First-principles data

At the r²SCAN+rVV10 level, cubic Fr2NaEuCl6 (Fm-3m) shows a formation energy of -2.36 eV per atom. According to DFT-PBEsol, hexagonal HfZnGa (P-6m2) has a formation energy of -0.42 eV per atom. According to DFT-HSE06, tetragonal Li2AlInSe4 (I-4) has a formation energy of -1.13 eV per atom. At the DFT (LDA) level, cubic SrYGa4 (F-43m) shows a formation energy of -0.52 eV per atom. According to DFT-r2SCAN, orthorhombic RuIr3 (Pmmm) has a formation energy of -0.02 eV per atom. According to r²SCANh, triclinic CuMg23W7ReO48 (P1) has a formation energy of -2.62 eV per atom. According to DFT-r2SCAN, tetragonal Cd2OTe (I-42d) has a formation energy of -0.79 eV per atom. According to DFT (LDA), C6H2Br4 (P21/c) (remark: doubtful: it includes the strain energy of another functional's geometry) has a formation energy of 0.00 eV per atom. At the r²SCAN+rVV10 level, CsLiYCl5 (C2/c) shows a formation energy of -2.47 eV per atom. According to r²SCAN+rVV10, SnMoO5 (C2/m) has a formation energy of -1.95 eV per atom. At the optB88-vdW level, orthorhombic Mg2CdHg2Te5 (C222) (remark: doubtful: it includes the strain energy of another functional's geometry) shows a formation energy of -0.48 eV per atom. According to WC, tetragonal Zr5GeN8 (I-4) (remark: doubtful: it includes the strain energy of another functional's geometry) has a formation energy of -1.27 eV per atom. At the r²SCAN+rVV10 level, rhombohedral Y2FeCo (R3m) shows a formation energy of -0.01 eV per atom. At the r²SCAN+rVV10 level, monoclinic C6H8Cl2N2O2Zn (Pc) shows a formation energy of -0.48 eV per atom. At the DFT-r2SCAN level, tetragonal ZrMn4Ni15 (P4/mmm) shows a formation energy of -0.23 eV per atom. At the DFT-r2SCAN level, hexagonal ZrCuSn (P6_3/mmc) shows a formation energy of -0.41 eV per atom. According to DFT-PBEsol, tetragonal GeSb2Te4 (I-4m2) has a formation energy of -0.01 eV per atom. As measured, GeSb2Te4 (layered tetradymite-like, R-3m) has a formation enthalpy of -79.14 kJ/mol (298 K, silver-saturated, extrapolated from 455-505 K, EMF of galvanic cells). According to DFT-r2SCAN, hexagonal SrAlSn (P-6m2) has a formation energy of -0.51 eV per atom. According to DFT-r2SCAN, rhombohedral NiRh3B3 (R-3) has a formation energy of -0.34 eV per atom. According to DFT-r2SCAN, Ba5La3S8 (R-3m) has a formation energy of -2.39 eV per atom. At the DFT (LDA) level, monoclinic Al2PSb (Cm) shows a formation energy of -0.35 eV per atom. According to r²SCAN+rVV10, rhombohedral In2Ta3Te6 (R32) has a formation energy of -0.32 eV per atom. At the DFT-PBEsol level, rhombohedral BaGeTe2 (R-3m) shows a formation energy of -0.82 eV per atom. At the r²SCAN+rVV10 level, orthorhombic KCeAuSe3 (Cmcm) shows a formation energy of -1.38 eV per atom. According to MACE-MPA-0+D3(BJ) (machine-learned potential), tetragonal Cu2ZnI4 (I-42m) has a formation energy of -0.56 eV per atom. According to DFT-r2SCAN, cubic HfTiTa4 (F-43m) has a formation energy of 0.20 eV per atom. According to DFT-r2SCAN, cubic Pd4Te3 (I-43d) has a formation energy of -0.23 eV per atom. At the DFT-r2SCAN level, rhombohedral RaTiF6 (R-3m) shows a formation energy of -3.95 eV per atom. At the rev-vdW-DF2 level, tetragonal Rb2TaSBr5 (I4mm) shows a formation energy of -1.61 eV per atom. At the DFT-PBEsol level, orthorhombic Mn4Co3Ni (Fmm2) shows a formation energy of -0.05 eV per atom. At the TM level, trigonal Ti3Ru4Ir2Al3 (P-3m1) (remark: doubtful: it includes the strain energy of another functional's geometry) shows a formation energy of -0.90 eV per atom. At the RPA level, GdPt2 (Fd-3m) (on the r2SCAN structure) shows a formation energy of -1.10 eV per atom. As measured, GdPt2 (Fd-3m) has a formation enthalpy of -299.9 kJ/mol, or -1.036 eV/atom (powder, direct synthesis calorimetry).